DFT results

YSc2HfS6 (R3) | hybrid DFT (HSE06) | calculated energy band gap: 0.00 eV
Ca3SbP (Pmma) | hybrid DFT (HSE06) | calculated energy band gap: 0.11 eV
calcium magnesium disilicate (C2/c) | DFT (r2SCAN) | calculated energy band gap: 5.25 eV
ordered Al0.875Ga0.125P0.375As0.5Sb0.125 (Pm) | hybrid DFT (HSE06) | calculated energy band gap: 1.36 eV
Y2PtAu (Amm2), on the lattice of Y2PtCu | LDA (VWN) | calculated energy band gap: 0.00 eV
NiZnAl4 (I41/amd), (110) surface, 4.1 Å film | hybrid DFT (HSE06) | calculated energy band gap: 0.00 eV
chalcopyrite magnesium silicon diphosphide | B3LYP | calculated energy band gap: 2.75 eV [experiment: band gap 2.03 eV (chalcopyrite)]
CaLa2Mg5 (I4/mmm) | DFT (r2SCAN) | calculated energy band gap: 0.00 eV
C4H16Cl2N8NiS4 (I4) | hybrid DFT (HSE06) | calculated energy band gap: 3.68 eV
ordered Cs0.5K0.5NbO3 (Amm2), on the lattice of RbKNb2O6 | DFT (LDA) | calculated energy band gap: 2.37 eV
MgHfRuPt (F-43m) | PBEsol+DMFT | calculated energy band gap: 0.00 eV
ordered MoSSe0.5Te0.5 (P3m1), -3% biaxial strain in the (0001) plane | HSE03 | calculated energy band gap: 0.99 eV
PdPt6Sn (P4/mmm) | DFT (r2SCAN) | calculated energy band gap: 0.00 eV
B3As2Sb (I-4m2) | WC | calculated energy band gap: 0.76 eV
tetradymite-type Sb2SeTe2 (R-3m) | evGW0@r2SCAN | calculated energy band gap: 0.31 eV [experiment: band gap 0.34 eV (296 K, optical transmission)]
Zr3Ru2Si4 (C2/m) | r2SCAN-L | calculated energy band gap: 0.00 eV
U3O8 (Cmcm) | hybrid DFT (HSE06) | calculated energy band gap: 2.86 eV [experiment: U3O8 (Amm2): band gap 1.89 eV (film, UV-vis spectroscopy)]
Sr2LaRhO6 (P21/c) | hybrid DFT (HSE06) | calculated energy band gap: 1.13 eV
Rb2ZrAt6 (Fm-3m) | hybrid DFT (HSE06) | calculated energy band gap: 2.09 eV
K3CdB5O10 (P21/c) | hybrid DFT (HSE06) | calculated energy band gap: 5.67 eV
K2Na2P4O12·2H2O (P-1) | DFT (r2SCAN) | calculated energy band gap: 6.18 eV
NH4Zr2(PO4)3 (R3c) | hybrid DFT (HSE06) | calculated energy band gap: 6.31 eV
Ag5SbS4 (Cmc21) | r2SCANh | calculated energy band gap: 1.59 eV [experiment: band gap 1.6 eV (stephanite)]
ordered Ga0.5Al0.375In0.125As0.75Sb0.25 (Cm), -1.2% uniaxial strain along [100] | GLLB-SC | calculated energy band gap: 0.63 eV